First-principles data

Sr2In7Ge in P-4m2 by r2SCAN -> field gradient Vzz (Sr) 0.84 ×10²¹ V/m², field gradient's asymmetry (Sr) 0.80, quadrupole coupling size (Sr) 6.21 MHz, highest NQR line (Sr) 0.980 MHz, field gradient Vzz (Ge) -8.55 ×10²¹ V/m², field gradient's asymmetry (Ge) 0.00
Rb₄NaVWO₄F₈ in P2₁/m, (001) surface plane by r2SCAN+rVV10 -> surface ionization energy 5.9 eV
γ′-WCo₃ by r2SCAN -> field gradient Vzz (W) 0.00 ×10²¹ V/m², field gradient Vzz (Co) 0.22 ×10²¹ V/m², field gradient's asymmetry (Co) 0.00, quadrupole coupling size (Co) 2.25 MHz, highest NQR line (Co) 0.481 MHz
Fe₃CoAl₄ in P4/mmm by r2SCAN -> bulk modulus 145 GPa
BaS3 in P-421m, holes by r2SCAN + spin-orbit coupling -> highest power factor over relaxation time (300 K) 11 ×10¹⁰ W/(m K² s), highest power factor over relaxation time (600 K) 31 ×10¹⁰ W/(m K² s), highest power factor over relaxation time (900 K) 41 ×10¹⁰ W/(m K² s)
rubidium tetrafluoroaluminate in P4/mbm by r2SCAN+rVV10 -> volume 13 Å³/atom; vs measured: volume 13.75 Å³/atom (diffraction)
wurtzite-stannite Cu₂HgGeS₄ in Pmn2₁ by r2SCANh -> calculated band gap 1.0 eV; vs measured: band gap 1.6 eV (high-temperature orthorhombic)
BiSbSTe2 in Cm by PET-OMAD-S+D3(BJ) (machine-learned potential) -> lowest optical phonon at the zone centre (negative if imaginary) 44.35 cm⁻¹
MoCrSi₄ in C2/m by r2SCAN -> field gradient Vzz (Mo) -8.53 ×10²¹ V/m², field gradient's asymmetry (Mo) 0.34, quadrupole coupling size (Mo) 4.54 MHz, highest NQR line (Mo) 1.33 MHz, field gradient Vzz (Cr) -3.41 ×10²¹ V/m², field gradient's asymmetry (Cr) 0.60
NaMnPaN₃ in C2/m by r2SCAN -> energy above hull 61 meV/atom, cohesive energy 5.27 eV/atom, density 7.33 g/cm³, formation energy with spin-orbit coupling -1.105 eV/atom
K₄As₂Se₅ in P2₁/c by HSE06 -> calculated least direct gap 2.08 eV, calculated band gap with spin-orbit coupling 2.05 eV
TlMnZrF₇ in Cmcm by r2SCAN+U -> mean Bader basin volume (Tl) 29.7 Å³, mean Bader basin volume (Mn) 9.7 Å³, mean Bader basin volume (Zr) 9.5 Å³, mean Bader basin volume (F) 14.6 Å³
hcp Os (101̄0) grown on cubic Si (100) by r2SCAN+rVV10 (remark: this method failed a lab check: work of separation) -> work of separation 4.46 J/m²
LaY₂Cu₂Al₇ in R3̄m, (101̄1) surface plane, terminated by a half-occupied layer of La over Al by r2SCAN -> surface energy 1.5 J/m2
Cr2O2(PO4)(P2O7) in P21/c by r2SCAN+U -> states at the Fermi level 0.14 per eV per atom
AgAu₆Sn₈ in R3̄ by r2SCAN -> density 10.3 g/cm³
VPS₄ in C2/m by r2SCAN+rVV10 -> calculated least direct gap slope with log volume 0.01 eV, log moment slope with log volume 0.22, hydrostatic bulk modulus 24.4 GPa
CdTeMoO₆ in P2₁2₁2, on the lattice of CoTeMoO6 by HSE06 -> calculated band gap 4.0 eV; vs measured: unstrained CdTeMoO6 (tetragonal, P-421m): band gap 3.59 eV
trigonal CaZn₂P₂ (0001) deposited on cubic Ge (111) by r2SCAN+rVV10 with HSE06 band edges -> valence offset (film less substrate) -0.219 eV, conduction offset (film less substrate) 0.607 eV
HfH2Se2 in C2/m by SevenNet-0+D3(BJ) (machine-learned potential) (remark: doubtful: it relaxed to a cell whose proportions differ from the given one's by over 8%) -> volume 18 Å³/atom
Ag3POTe3 in Cm by SCAN (remark: doubtful: it includes the strain energy of another functional's geometry) -> formation energy -0.3 eV/atom
α-trilithium nitride by optB86b-vdW -> lattice constant a 3.625 Å, lattice constant c 3.862 Å; vs measured: a = 3.665, c = 3.89 Å (Li3N type, hP4)
MgIn₇ in Fm3̄m by r2SCAN -> superconducting gap 0.48 meV, gap spread 29 %, London penetration depth 32 nm, coherence length 310 nm, Sommerfeld coefficient with phonon enhancement 13 mJ/(K² mol of formula units), states of both spins at Fermi level 0.38 per eV per atom
Tb₂FeGa₈ in P4/mmm by r2SCAN -> resistivity times mean free path along worst axis 23.4 ×10⁻¹⁶ Ω m²